{"compound": "Ag4 P2 S7", "space_group": "C2/c, No. 15", "system": "Li at the Ag position (LiAg), Wyckoff site 8f, x = 0.24, y = 0.21, z = 0.66", "method": "r2SCAN with HSE06 band edges", "ZPL for capture of a valence-band hole (initial charge state -2) [eV]": 1.89, "relaxation energy for hole capture in charge state -2 [eV]": 0.59, "average phonon energy for hole capture in charge state -2 [meV]": 23, "classical barrier for nonradiative hole capture in charge state -2 [eV]": 0.71, "PL peak position for radiative hole capture by the -2 charge state [eV]": 1.29, "FWHM at 300 K of the luminescence from hole capture by a centre of charge -2 [eV]": 0.43}
{"compound": "Fe1 Ge2 Ir1 Y1", "space_group": "I-4m2, No. 119", "method": "r2SCAN meta-GGA", "volume per atom [Å³ per atom]": 17}
{"compound": "Cu2HgSnS4", "space_group": "I-42m", "method": "DFT (PBEsol)", "volume per atom [Å³ per atom]": 21}
{"compound": "As1 Hf4 Ir1", "space_group": "P4/mcc, No. 124", "method": "r2SCAN meta-GGA", "volume per atom [Å³ per atom]": 19}
{"compound": "alpha-BiB3O6", "space_group": "C2", "method": "revPBE", "remark": "it relaxed far from the starting structure", "volume per atom [Å³ per atom]": 13, "expt.": "volume = 11.13 Å³/atom (diffraction)"}
{"compound": "Ag1 Cl5 La1 Rb1", "space_group": "C2/c, No. 15", "method": "HSE06 hybrid DFT", "calculated VBM–CBM gap [eV]": 5.0}
{"compound": "Ta2Pd9Cu", "space_group": "P4/mmm", "method": "r2SCAN meta-GGA", "elastic constant C11 [GPa]": 293, "elastic constant C12 [GPa]": 160, "elastic constant C13 [GPa]": 161, "elastic constant C33 [GPa]": 274, "elastic constant C44 [GPa]": 109, "elastic constant C66 [GPa]": 111}
{"compound": "Cu1 Ge1 Nd3 S7", "space_group": "P6_3, No. 173", "method": "r2SCAN meta-GGA", "remark": "signs depend on the cell's orientation", "piezoelectric strain tensor component d14 [pC/N]": -1.6, "piezoelectric strain tensor component d15 [pC/N]": -5.9, "piezoelectric strain tensor component d31 [pC/N]": -8.6, "piezoelectric strain tensor component d33 [pC/N]": 19.7}
{"compound": "Cs1 F6 Na1 Se1", "space_group": "P312, No. 149", "method": "HSE06 hybrid DFT", "calculated Eg (direct) [eV]": 5.866}
{"compound": "Cu3 La1 Rh2", "space_group": "P6/mmm, No. 191", "method": "r2SCAN meta-GGA", "La 5d PDOS at EF (states/eV/La atom)": 0.58, "La 4f PDOS at EF (states/eV/La atom)": 0.083, "Rh 4d PDOS at EF (states/eV/Rh atom)": 1.34, "Cu 3d PDOS at EF (states/eV/Cu atom)": 0.13}
{"compound": "magnesium(10-10)/AgCd2GaS4(010)", "method": "r2SCAN+rVV10", "remark": "this method failed a lab check: work of separation", "work per unit area to separate the interface into two free surfaces [J/m^2]": 0.94}
{"compound": "NiCr2SnO6", "space_group": "R3", "method": "DFT (PBEsol)", "highest spin moment of any atom [μ_B]": 2.794}